Computed values

HfRhGa(11-20) slab (P-62m, hexagonal), terminated by Ga over 2 Hf / r²SCAN / WF: 4.2 eV
HfPd9Al2 (P4/mmm, tetragonal) / r²SCAN / cell volume per atom: 15 Å³/atom
alpha-beryllia, +1.8% shear strain between [11-20] and [0001] / LMBJ / calculated Eg (direct): 9.765 eV; vs measured: unstrained BeO (wurtzite, P63mc): band gap = 10.6 eV
C7H8Cl2O4 (C2, monoclinic), at 8 GPa / rVV10 (remark: doubtful) / me*: 3.98 m_e
pyrochlore lanthanum dititanate / r²SCAN / elastic stiffness C11: 303 GPa / elastic stiffness C12: 132 GPa / elastic stiffness C44: 101 GPa
CaSnTeO6 (P-31c, trigonal) / HSE06 / high-frequency relative permittivity: 3.24 / refractive index: 1.80 / birefringence magnitude: 0.170 / sub-bandgap reflectance: 0.081 / electronic polarizability volume: 12.3 Å³ per formula unit
KScSiO4 (Pnma, orthorhombic) / r²SCAN / ε∞ (r2SCAN): 3.17
RbHoSe2 (R-3m), at 600 K / r2SCAN+rVV10 / size of cubic forces relative to harmonic forces in per cent for classical thermal motion: 29 / percentage contribution of four-phonon processes to the scattering of heat-carrying phonons: 15 / Wigner coherence term as a percentage of total κL: 6
Sb3InSe2S2Te2 (Cm, monoclinic) / PET-OMat-S+D3(BJ) (machine-learned potential) / K0: 36 GPa
Sc3In3Ga2N8 (P2/m) / r²SCAN / static dielectric constant κ: 74
Mg3Al (Pm-3m, cubic) / r²SCAN / Al-3p N(EF) per eV per Al atom: 0.63
Ba3Sc2HfO9 (P-3m1) / r²SCAN / Curie temperature TC: 250 K / mean-field critical temperature: 372 K / Curie-Weiss temperature θCW: 372 K / magnon bandwidth W: 484 meV
cubic BAs(110) on a rhombohedral CuAlO2(01-12) substrate / r2SCAN+rVV10 with HSE06 band edges / Ev(BAs) - Ev(CuAlO2): 1.11 eV / Ec(BAs) - Ec(CuAlO2): -0.63 eV
copper germanate (CuGeO3) (R-3, rhombohedral), at 600 K / r²SCAN / intragrain lattice thermal conductivity along a for a grain size of 100 nm: 1.4 W/m·K / grain-interior phonon thermal conductivity parallel to b at 100 nm grain size: 1.4 W/m·K / phonon thermal conductivity in the c direction inside one 100 nm grain: 1.6 W/m·K
ZrAuGa (F-43m, cubic) / r²SCAN / calculated minimum direct band gap with spin-orbit coupling: 0.78 eV
Zn2SnSe4 (I-4, tetragonal), tin monovacancy (V(Sn)) / r2SCAN+rVV10 with HSE06 band edges (remark: further charges may be stable) / no. of unpaired electrons for defect charge +2: 0.00 / no. of unpaired electrons for defect charge +1: 1 / no. of unpaired electrons for defect charge 0: 0.00 / no. of unpaired electrons for defect charge -1: 1
majindeite (Mg2Mo3O8), hydrogen at an interstitial site (H(i)), in the growth that favours it most / r2SCAN with HSE06 band edges (remark: further charges may be stable) / ΔEf(q = +1) with the Fermi energy at the VBM: -0.89 eV
VMn4Ga3 (P4/mmm, tetragonal) / r²SCAN / V-3d N(EF) per eV per V atom: 0.25 / Mn-3d N(EF) per eV per Mn atom: 0.35 / Ga-4s N(EF) per eV per Ga atom: 0.042 / Ga-4p N(EF) per eV per Ga atom: 0.18
K3CmSb2O6 (P-3m1, trigonal) / r²SCAN / me*: 0.80 m_e
Ta6NbRh (Amm2, orthorhombic) / r²SCAN / σ_abs/V for a small spherical nanoparticle in water at λ = 400–700 nm: 13 μm²/μm³ / σ_abs/V for a small spherical nanoparticle in water at λ = 700–1350 nm: 3.8 μm²/μm³
Ca8Nb7SbO24(O2)4 (P1) / r²SCAN / K0: 98 GPa
MgHg2SeTe2 (Immm, orthorhombic), on the lattice of MgCd2SeTe2 / HSE06 / calculated energy band gap: 0.0 eV
C21H13N3O2 (P-1) / r2SCAN+rVV10 shifted to the HSE06 gap / calculated excess of the optical onset over the energy gap: 0.07 eV / direct-transition absorption onset at α = 10 × 10⁴ cm⁻¹: 2.74 eV / direct absorption coefficient at 589 nm: 0.00 per μm / ideal PCE at 0.5 μm absorber thickness (direct transitions only): 7.2 %
diindium tritelluride (In2Te3) (Imm2, orthorhombic) / r2SCAN + spin-orbit coupling (remark: The undoped crystal's own electrons and holes change the coefficient by 10 μV/K or more up to 10¹⁸ per cm³ at 600 K and up to 10¹⁹ at 900 K, and the second set's often at heavier doping and lower temperature too. Those values, of which some even have their sign reversed, hang on the gap, and on giving electrons and holes the same relaxation time. r2SCAN usually makes a gap too narrow. HSE06 gives these bands a gap of 0.86 eV) / intrinsic thermopower at 300 K with a scattering rate proportional to the density of states: -917 μV/K / intrinsic thermopower at 600 K with a scattering rate proportional to the density of states: -452 μV/K / intrinsic thermopower at 900 K with a scattering rate proportional to the density of states: -303 μV/K
foordite tin niobate, -3.6% uniaxial strain along [100], other dimensions held / r²SCAN (remark: without LO-TO splitting) / highest optical phonon frequency at Γ: 906 cm^-1
Ho2ZnS4 (Pnma, orthorhombic) / r²SCAN / phonon contribution to the Helmholtz free energy (T = 50 K): 34 meV atom⁻¹ / phonon contribution to the Helmholtz free energy (T = 100 K): 30 meV atom⁻¹ / phonon contribution to the Helmholtz free energy (T = 200 K): 12 meV atom⁻¹ / phonon contribution to the Helmholtz free energy (T = 298 K): -17 meV atom⁻¹ / phonon contribution to the Helmholtz free energy (T = 600 K): -148 meV atom⁻¹ / phonon contribution to the Helmholtz free energy (T = 1000 K): -381 meV atom⁻¹
Ce3AlTiS7(10-11) slab (P63, hexagonal), terminated by a half layer of S over Ce and Ti, from the bulk band edges / r²SCAN / CBM depth below vacuum: 3.6 eV
rhenium trioxide fluoride (ReO3F) (P2/c, monoclinic), at 300 K / r2SCAN+rVV10 / size of cubic forces relative to harmonic forces in per cent for classical thermal motion: 13 / percentage contribution of four-phonon processes to the scattering of heat-carrying phonons: 15 / Wigner coherence term as a percentage of total κL: 13
β-GaSe (P63/mmc) / r2SCAN+rVV10 / maximum phonon frequency: 310 cm^-1 / average phonon wavenumber: 164 cm^-1 / Debye characteristic temperature from the first moment of the phonon spectrum: 315 K / largest gap in the vibrational density of states (VDOS): 43 cm^-1 / ZPVE: 30.5 meV atom⁻¹ / isochoric specific heat capacity (298 K): 0.315 J/(g K); vs measured: Debye temperature = 190 K (hexagonal, at 0 K)
KGeP (P63mc, hexagonal) / HSEsol / calculated Eg (direct): 1.475 eV
MgSiAsP (I212121, orthorhombic), 1 + 1 superlattice / r2SCAN+D4 / cell volume per atom: 22 Å³/atom
Zn2Pd3O8 (C2/m, monoclinic), temperature: 300, mass of: Pd, mass: 300.0 / Boltzmann equation in r2SCAN+U, with Pd's mass set to 300 / Tr(κph)/3 at T = 300 K from the phonon Boltzmann equation at the r2SCAN+U level, with one atomic species assigned a different mass: 15.02 W/m·K / κL along the highest-κL direction with one element's mass modified (BTE, r²SCAN+U, 300 K): 20.93 W/m·K / lattice thermal conductivity along the least conductive direction at 300 K (BTE, r2SCAN+U, atomic mass of one element modified): 6.88 W/m·K / max/min anisotropy of κ_lat at 300 K from the r2SCAN+U phonon BTE with mass substitution on one element: 3.04 / isotopically pure κ_lat at 300 K (orientational average, phonon BTE, r²SCAN+U, mass substitution on one element): 15.49 W/m·K / r2SCAN+U BTE mode-averaged phonon linewidth normalized by frequency at 300 K with mass substitution on one element: 1.48 %